Calculated properties

We ran r²SCAN+rVV10 on BiCuPtS3 in P212121 and found that its magnetic moment per atom is 0.00 μ_B/atom.
We ran HSE on the complex formed by F at the O position and a H interstitial in disilicon dinitride oxide in Cmc2₁, No. 36 and found that its net magnetic moment of the defect with charge +2 is 0 μB and its net magnetic moment of the defect with charge -2 is 0 μB.
We ran HSE on Ti₅Ru₄Al in P4/mmm, No. 123 and found that its elastic stiffness constant C33 is 243.3 GPa, its elastic stiffness constant C44 is 110.7 GPa, its Poisson's ratio (Voigt–Reuss–Hill average) is 0.280, its longitudinal sound velocity vl (polycrystalline) is 6.689 km/s, its transverse sound velocity vt of the polycrystalline aggregate is 3.699 km/s and its Debye temperature from elastic constants is 502.8 K.
When P at the Si position in AgCuCdSiSe₄ in I4̄, No. 82 is calculated with r²SCAN with HSE06 band edges, the zero-phonon energy for hole capture at a centre of charge 0 is 1.13 eV, the dFC (hole capture, initial charge state 0) is 0.27 eV, the ⟨ħω⟩ (h⁺ capture, initial q = 0) is 20 meV, the S (Huang–Rhys, lower bound) for h⁺ capture at q = 0 is 13.8, the classical NMP hole-capture barrier (initial charge state 0) is 0.68 eV and the PL peak position for radiative hole capture by the 0 charge state is 0.86 eV.
We ran HSE on Nd₃SbO₃ in C2/m, No. 12 (remark: 4f levels left out) and found that its calculated direct band gap is 1.46 eV and its calculated Eg^SOC is 1.12 eV.
We ran r²SCAN on Ti₅CN₃ in R3m, No. 160 and found that its enthalpy of formation is -1.59 eV per atom.
When Ba₄CaMn₂MoO₁₂ in R3m, No. 160 is calculated with r²SCAN+U, the average phonon frequency of the Ba atoms is 90 cm-1, the average phonon frequency of the Ca atoms is 278 cm-1, the average phonon frequency of the Mn atoms is 340 cm-1, the average phonon frequency of the Mo atoms is 265 cm-1 and the average phonon frequency of the O atoms is 397 cm-1.
When MgSO₄·4H₂O in P1, No. 1 is calculated with r²SCAN+rVV10, the elastic shear modulus is 16 GPa and the Young's modulus is 41 GPa.
When Ba₂Rh₅Sn₄ in Fmmm, No. 69 is calculated with r²SCAN, the D(EF) with spin-orbit interaction is 0.51 per eV per atom.
When Y₁₁Rh₄Zn₉ in Cmmm, No. 65 is calculated with r²SCAN, the plasma frequency ωp is 2.71 eV, the rms electron group velocity at EF is 3.25 ×10⁵ m/s, the ρλ is 24.0 ×10⁻¹⁶ Ω m², the ωp,min is 1.78 eV, the largest intraband plasma frequency is 3.82 eV and the best-axis ρλ is 13.5 ×10⁻¹⁶ Ω m².
We ran r²SCAN+rVV10 on CuSbSe2 in Cm and found that its enthalpy of formation is -0.13 eV per atom. Measurements on CuSbSe2 (Pnma) find a formation enthalpy of -98.49 kJ/mol (powder, 298 K, EMF).
When Rb3DyBi2S6 in C2/m is calculated with r²SCAN+rVV10 (remark: 4f levels left out), the E above hull is 0.0 meV atom⁻¹ and the crystal density is 5.11 g/cm3.
We ran r²SCAN on GdYSe₂F₂ in P4mm, No. 99 and found that its valence-band hole effective mass within the ab plane is 0.42 m_e and its hole effective mass along the c axis is 7.5 m_e.
When Sm2O3 in P-3m1 is calculated with HSE (remark: 4f levels left out), the calculated Eg is 5.42 eV. In experiments on Sm2O3 (cubic, Ia-3), the band gap is 5.0 eV.
We ran GGA-PBEsol on magnesium boronitride in P4/mmm, No. 123 and found that its lowest zone-centre optic mode frequency (negative when imaginary) is 144.7 cm-1, its lattice thermal conductivity (κxx + κyy + κzz)/3 at room temperature is 15.83 W/(m·K), its in-plane (⊥ c) lattice thermal conductivity at room temperature is 18.28 W/(m·K) and its κl,avg (300 K, no isotope scattering) is 16.31 W/(m·K).
When Zr₈CN₂(001) in C2/m, No. 12 (terminated by Zr₄N over C) is calculated with r²SCAN, the work function Φ is 4.02 eV.
We ran r²SCAN on TlPd₂S₃ in P3̄m1, No. 164 and found that its Tl 6s orbital occupancy per atom is 1.9, its barycentre of the filled part of the Tl 6s band referenced to the valence band edge Ev is -4.81 eV, its Tl 6p orbital occupancy per atom is 1.0, its Pd 4d orbital occupancy per atom is 8.8, its barycentre of the filled part of the Pd 4d band referenced to the valence band edge Ev is -3.19 eV and its S 3p orbital occupancy per atom is 4.5.
When CsPmCr2O8 in P-3m1 is calculated with r²SCAN, the enthalpy of formation is -2.39 eV per atom.
When RbK3Os2O6 in P-3 is calculated with r²SCAN, the E above hull is 49 meV atom⁻¹, the crystal binding energy relative to isolated atoms is 4.48 eV per atom, the crystal density is 4.22 g/cm3 and the formation energy with SOC is -1.423 eV per atom.
When NiCr₃O₆ in R3, No. 146 is calculated with r²SCAN+U, the elastic shear modulus is 97.9 GPa, the Young's modulus is 257 GPa, the lateral contraction ratio ν is 0.31, the crystal density is 5.36 g/cm3, the bulk modulus (K) is 227 GPa and the elastic anisotropy index Aᵁ is 0.28.
We ran PBEsol+DMFT on Co₄CuSe₈ in F4̄3m, No. 216 (ε_[001] = +1.2%, uniaxial) and found that its highest long-lived on-site d-electron moment in the paramagnetic (PM) phase is 0.096 μB, its largest instantaneous d-shell magnetic moment is 1.358 μB and its mass enhancement m*/m is 1.159.
When Ni₆GaB₂ in Immm, No. 71 is calculated with r²SCAN, the Ni 3d orbital occupancy per atom is 8.8, the centroid of the occupied Ni 3d PDOS (EF = 0) is -2.24 eV, the Ga 4s orbital occupancy per atom is 1.2, the centroid of the occupied Ga 4s PDOS (EF = 0) is -8.06 eV, the Ga 4p orbital occupancy per atom is 2.6 and the centroid of the occupied Ga 4p PDOS (EF = 0) is -4.57 eV.
We ran r²SCAN on S12A7 in I4̄, No. 82 and found that its ⟨V_Bader⟩(Sr) is 18.1 Å³, its ⟨V_Bader⟩(Al) is 3.6 Å³ and its ⟨V_Bader⟩(O) is 18.9 Å³.
We ran r²SCAN on Y₆PtCu₅ in Cmmm, No. 65 and found that its ⟨V_Bader⟩(Y) is 16.3 Å³, its ⟨V_Bader⟩(Pt) is 31.3 Å³ and its ⟨V_Bader⟩(Cu) is 24.2 Å³.
When TbFe₄Si₂ in Pnnm, No. 58 (spin-restricted) is calculated with r²SCAN, the volume is 13.0 A^3/atom.
We ran r²SCAN on Ba3Rh4Sn4 in I-43m and found that its volume is 25.6 A^3/atom.
We ran r²SCAN on Sc₅Pt₂ in Ibam, No. 72 and found that its calculated Eg is 0.00 eV.
We ran r²SCAN+U on NaVSi2O6 in C2/c (at 600 K) and found that its force from third-order IFCs as % of that from second-order IFCs at classical thermal displacements is 19, its Γ_4ph as a percentage of Γ_total for heat-carrying phonons is 17 and its tunnelling contribution as a percentage of thermal conductivity is 20.
When LaPdSb3 in Pbcm is calculated with r²SCAN+rVV10, the average net Bader charge per La atom is 1.51 e, the average net Bader charge per Pd atom is -0.55 e and the average net Bader charge per Sb atom is -0.32 e.
When K₂NpS₄ in I4/mmm, No. 139 is calculated with r²SCAN+rVV10, the calculated direct band gap is 0.38 eV and the calculated Eg^SOC is 0.06 eV.
When Mn7O12 in Im-3 is calculated with r²SCAN+U, the d ln M/d ln V is 0.46 and the bulk modulus (K) is 206 GPa.
When Sc₃Ni₂Zn in P4/mmm, No. 123 (+2.4% biaxial strain parallel to (100)) is calculated with HSE, the lowest zone-centre optic mode frequency (negative when imaginary) is 88.73 cm-1.